First-principles data

formula & symmetry & observed & method & K_0 [GPa] \\
\hline
FeNi₅ & C2/m & - & r²SCAN & 212 \\
Nb8Au & I4/mmm & - & r²SCAN & 183 \\
FeGa8Sn7F40 & C2 & - & r²SCAN & 24 \\
CaPdSi2 & Cmcm & - & r²SCAN & 96 \\
LaPdCuAl & R3m & - & r²SCAN & 81 \\
MgRuIrSb & F-43m & - & r²SCAN & 187 \\
Fr2MgF4 & I4/mmm & - & r²SCAN & 33 \\
BaU2O6 & Pnma & - & r²SCAN+U & 98 \\
Zr3ZnIn & P21/m & - & r²SCAN & 105 \\
CsKPdCl₄ & Pmmm & - & PET-MAD-S 1.6 (machine-learned potential) & 14 \\
Y₂Ge₂O₇ & C2/m & - & r²SCAN & 132 \\
Ti₇FeC₆N₂ & Fm-3m & - & r²SCAN & 272 \\
ScHfTi₂N₄ & P2/m & - & PET-OMat-S (machine-learned potential) & 241 \\
Pt2Te3Se & C2/m & - & r²SCAN+rVV10 & 56 \\
Be₁₅AlSi₁₆As₃₂ & I-4 & - & r²SCAN & 83 \\
delafossite CoPdO2 & R-3m & bulk modulus 224 GPa (3-layer polytype, powder, high-pressure XRD to 10 GPa) & RPBE & 182 \\
TmNiAl₂ & Cmcm & - & r²SCAN & 104 \\
Y₄Ni₃Pd & Pm & - & r²SCAN & 80 \\
La₃ZnO₆ & Cmc2₁ & - & r²SCAN & 110 \\
Li5Cd4SnSb3 & P-42m & - & r²SCAN & 41 \\
Ca₂NiCu & P2₁/m & - & r²SCAN & 43 \\
La₅Mg₄Cu & P4/mmm & - & r²SCAN & 37 \\
CsAgCl₂ & P4/nmm & - & r²SCAN+rVV10 & 22 \\
SrRhGe & P4/nmm & - & r²SCAN+rVV10 & 36 \\
La₄YMg₅ & P4/mmm & - & r²SCAN & 35 \\
Yb₄MgPd & F-43m & - & r²SCAN & 36 \\
Ru₂NbIn & Fm-3m & - & r²SCAN & 230 \\
YRu6P4 & P-6m2 & - & r²SCAN & 248 \\
Sr2MgAg2 & C2/m & - & r²SCAN & 30 \\
ZnInF₅ & C2/c & - & r²SCAN & 100 \\
MgCr₂O₄ & Fd-3m & bulk modulus 189 GPa (spinel) & r²SCAN+U & 187 \\
MnCr₂VO₆ & P1 & - & r²SCAN+U & 205 \\